zinc-blende InP: calculated and measured properties

Grüneisen parameter at 300 K: experiment: 0.6 (high-temperature value, thermal expansion) | calculated: r2SCAN 0.66; PET-OMAD-S (machine-learned potential) 0.498; PBEsol 0.605; LDA 0.577; r²SCAN+rVV10 0.62; PBE 0.706
Entropy at 300 K: experiment: 14.28 cal/(mol K) (standard entropy, 298 K); 59.8 J/(mol K) (standard entropy, 298.15 K, evaluated compilation); 59.75 J/(mol K) (standard entropy, 298 K) | calculated: LDA 63.72 J/(K mol InP); r2SCAN 63.2 J/(K mol InP); PBEsol 64.54 J/(K mol InP); PBE 65.56 J/(K mol InP); PET-OMAD-S (machine-learned potential) 64.14 J/(K mol InP)
Melting point: experiment: 1335 K (zincblende, critical analysis of literature data); 1330 K (sphalerite) | calculated: r2SCAN 1340 K